K2RuCl6 (C2/m) / r2SCAN+rVV10 shifted to the HSE06 gap / theoretical excess of the optical onset over the energy gap 1.16 eV / direct-transition absorption onset at α = 10 × 10⁴ cm⁻¹ 3.07 eV / optical absorption coefficient for vertical transitions at a wavelength of 589 nm 0.54 per μm / ideal solar cell efficiency for a 0.5 μm thick absorber with direct absorption only 8.6 %
MgSn2CdTe4 (P2/m) / DFT-HSE06 / theoretical bandgap energy 0.00 eV
SrSn(AsO4)2 (C2/m) / DFT-HSE06 / theoretical direct band gap 4.79 eV / calculated density 4.61 g/cc / decomposition energy ΔE_d (compound minus competing phases) 6 meV/atom
wurtzite zinc oxide, interstitial Ta (Ta(i)) diffusion, triply positive / DFT-HSE06 (remark: In r2SCAN a form with the displaced host atom further from the guest, or the host further rearranged, lies up to 0.6 eV below the lowest compact form; In r2SCAN, at the highest saddle, a mostly filled level lies 0.18 eV above the host's conduction edge, so with that method's gap the defect may not hold this charge there) / migration barrier within the (0 0 1) plane 1.48 eV
HfZr2S2TeSe3 (Cm) / TM (remark: doubtful: it includes the strain energy of another functional's geometry) / mixing energy relative to HfZr2S2Se4 and HfZr2S2Te4 in the Cm structure 4.318 meV/atom
Be4SiN4 (P-43m), (211) surface / DFT-r2SCAN / surface energy 2.55 J/m^2
Au (111) (Fm-3m)/SrAgP (0001) (P63/mmc) interface / r2SCAN+rVV10 / minimum interfacial distance 2.39 Å / interface dipole (ID) 0.499 eV
Sc2PtSi (Amm2) / DFT-r2SCAN / lightness in the CIE L*a*b* color space 79 / CIELAB a* -4 / b* (CIELAB color) 12 / C* 12
CdGa4Bi4Se (R3m) / DFT-PBEsol / lowest zone-center optical phonon frequency (negative if imaginary) 21.22 1/cm
ThTc2 (P63/mmc) / PBEsol+SOC / high-energy cut-off of the phonon spectrum 33 meV
Na2AuSb (Cmcm) / r2SCAN+SOC (remark: The undoped crystal's own electrons and holes change the coefficient by 10 μV/K or more up to 10¹⁹ per cm³ at 600 K and up to 10¹⁹ at 900 K, and the second set's often at heavier doping and lower temperature too. Those values, of which some even have their sign reversed, hang on the gap, and on giving electrons and holes the same relaxation time. r2SCAN usually makes a gap too narrow. HSE06 gives these bands a gap of 0.53 eV) / thermopower of the undoped material at 300 K assuming DOS-proportional scattering -542 uV/K / thermopower of the undoped material at 600 K assuming DOS-proportional scattering -297 uV/K / thermopower of the undoped material at 900 K assuming DOS-proportional scattering -215 uV/K
Ta2MnPt9 (P4/mmm) / DFT-r2SCAN / Ta–Pt nearest-neighbor distance 2.70 Å / Pt–Pt nearest-neighbor distance 2.78 Å / Mn–Pt nearest-neighbor distance 2.80 Å
Ca3Cu3(PO4)4 (P21/c) / DFT-r2SCAN / E above hull 0.0 meV/atom / cohesive energy E_c 5.38 eV/atom / calculated density 3.61 g/cc
copper diselenite (CuSe2O5) (Pbcn) / r2SCAN shifted to the HSE06 gap / refractive index for 589 nm light polarised parallel to the a-axis 2.07 / n_b(589 nm) 2.13 / n (E ∥ c, λ = 589 nm) 2.06
Li2CdUCl8 (P2/m) / r2SCAN+U shifted to the HSE06 gap / index of refraction at 38° to the a-axis for a wavelength of 589 nm 1.78 / n_b(589 nm) 1.82 / refractive index at 589 nm at 42° to the c axis 1.85
PtSn4 (P4/nbm) / DFT-r2SCAN (remark: metallic, and in good metals electrons carry most of the heat) / ratio of bulk to shear moduli (K/G) 3.07 / longitudinal speed of sound 3.28 km s⁻¹ / transverse sound velocity 1.56 km s⁻¹ / mean acoustic wave velocity 1.76 km s⁻¹ / characteristic Debye temperature Θ 181 K / κ_min 0.43 W/(m K) [expt.: PtSn4 (orthorhombic PtSn4-type, Ccce): Debye temperature = 210 K (single crystal, calorimetric, specific heat)]
Sr2Pd4Sn3Si (P-4m2) / DFT-r2SCAN / electric field gradient V_zz at Sr 0.71 ×10²¹ V/m² / EFG asymmetry parameter η at the Sr site 0.29 / absolute value of eQV_zz/h at the strontium nucleus 5.21 MHz / highest-frequency Sr NQR line 0.862 MHz / electric field gradient V_zz at Si -3.16 ×10²¹ V/m² / EFG asymmetry parameter η at the Si site 0.00
Ba4CuInS6 (P21/c) / r2SCAN+rVV10 / DOS effective mass m_d* of the conduction band 0.65 m₀ / conduction band effective density of states N_c at 300 K 1.3e+19 per cm³ / spacing of the two lowest CBs 0.00 eV / hole effective mass 4.4 m₀ / m*_DOS,h 5.0 m₀ / effective density of states in the valence band at 300 K 2.8e+20 per cm³
Sr2MgGa3 (Fmmm) / DFT-r2SCAN / interband ε_2 at 3 eV 12 / interband ε_2 at 5 eV 4.0
HfH2Po (R3m) / DFT-r2SCAN / formation energy per atom -0.41 eV/atom
ScSnMoO6 (P42nm), 600 K / r2SCAN+U / phononic part of the thermal conductivity for heat flow along the crystallographic a axis 6.4 W/(m K) / lattice contribution to the b-axis thermal conductivity 6.4 W/(m K) / κ_lat (c axis) 6.5 W/(m K)
La2Pt4AuP3 (P-4m2) / DFT-r2SCAN / optical reflectivity R at 450 nm 47 % / optical reflectivity R at 550 nm 47 % / optical reflectivity R at 633 nm 43 % / optical reflectivity R at 650 nm 42 %
SrHgO2 (R-3m), holes / r2SCAN+SOC / S (300 K, doping 1e+18 cm⁻³) 574 uV/K / S (300 K, doping 1e+19 cm⁻³) 378 uV/K / S (300 K, doping 1e+20 cm⁻³) 202 uV/K / S (300 K, doping 1e+21 cm⁻³) 109 uV/K
KNbO3/SrHfxTi1−xO3 (x = 0.75) heterostructure on SrHf0.75Ti0.25O3(001) / a dielectric-dependent hybrid+SOC (remark: this method failed a lab check: barrier for electrons) / band offset CBM(SrHf0.75Ti0.25O3) − CBM(KNbO3) 1.691 eV